Calculated properties

CuInHfTe3 (Pnma, #62) by r2SCAN+rVV10 => formation energy relative to the convex hull 74 meV atom⁻¹, cohesive energy per atom 4.06 eV atom⁻¹, density 7.35 g/cc, formation energy E_f calculated with spin–orbit coupling (SOC) -0.553 eV atom⁻¹
half-Heusler LiMgSb (F-43m) by the RPA on a reaction (on r2SCAN's orbitals) => ΔE_rxn (RPA) for Sb(s) release 1.76 eV per Sb atom
LaMg5Sb4 (P-3m1, #164) by r2SCAN+rVV10 => mean Bader atomic volume of lanthanum 25.5 Å^3, mean Bader atomic volume of magnesium 7.6 Å^3, mean Bader atomic volume of antimony 52.7 Å^3
Ba3Sn2O7 (I4/mmm) by DD-r2SCANH with spin-orbit coupling => theoretical VBM–CBM gap 4.67 eV
Ag3AuSe2 (R32) by HSE06 hybrid DFT => theoretical VBM–CBM gap 1.68 eV; vs measured: Ag3AuSe2 (I4132): band gap 0.9 eV (powder, diffuse reflectance)
Ca2Pd2In3 (C2/m, #12) by r2SCAN meta-GGA => Pd 4d orbital occupancy per atom 9.4, occupied Pd 4d band centre relative to EF -3.22 eV, In 5s orbital occupancy per atom 1.2, occupied In 5s band centre relative to EF -5.77 eV, In 5p orbital occupancy per atom 2.4, occupied In 5p band centre relative to EF -2.65 eV
HgSbP (I2_12_12_1, #24), (121) slab by r2SCAN meta-GGA => surface energy per unit area 0.33 J/m^2
Ru3Rh3Pt (P63/m) by r2SCAN meta-GGA => EFG tensor eigenvalue Vzz for Ru -0.93 ×10²¹ V/m², magnitude of CQ(Ru) 10.3 MHz, highest pure quadrupole resonance frequency of ruthenium 2.86 MHz, EFG tensor eigenvalue Vzz for Rh 0.97 ×10²¹ V/m², EFG asymmetry parameter η at the Rh site 0.68
Bi4GeS7 (Cm, #8) by r2SCAN shifted to the HSE06 gap + SOC => theoretical absorption onset energy minus bandgap 0.34 eV, photon energy hν at the 10 per micron onset of direct absorption 1.40 eV, α at 589 nm (direct transitions only) 33 per μm, theoretical maximum power conversion efficiency of a 0.5 μm thick solar cell from direct absorption 15.8 %
W2Mn3Si (R-3m) by r2SCAN meta-GGA => modulus of rigidity 158 GPa, tensile modulus 392 GPa, Poisson's ratio 0.24, density 12.2 g/cc, B 252 GPa, universal anisotropy factor AU 0.06
Mg5Pd6Sn (P2/m, #10), (001) slab, 19.9 Å thin film by HSE06 hybrid DFT => theoretical VBM–CBM gap 0.00 eV
ScHfZr2N4 (P2/m, #10) by HSE06 hybrid DFT => theoretical VBM–CBM gap 0.00 eV
TiTe3 (P2_1/m, #11) by rev-vdW-DF2 => magnetic moment 0.00 μB per atom
CuNbO3 (C2/m), -1% biaxial strain in the (001) plane by GW (G0W0 from r2SCAN) => theoretical VBM–CBM gap 2.45 eV; vs measured: unstrained CuNbO3 (C2/m): band gap 2.0 eV
C12H26Cl2N2O2 (P-1, #2) by r2SCAN+rVV10 (remark: without LO-TO splitting) => maximum zone-center phonon frequency (no LO-TO splitting) 3409 cm⁻¹
FrAg2F7 (C2/c, #15) by r2SCAN meta-GGA => atomic volume 18.3 Å3/atom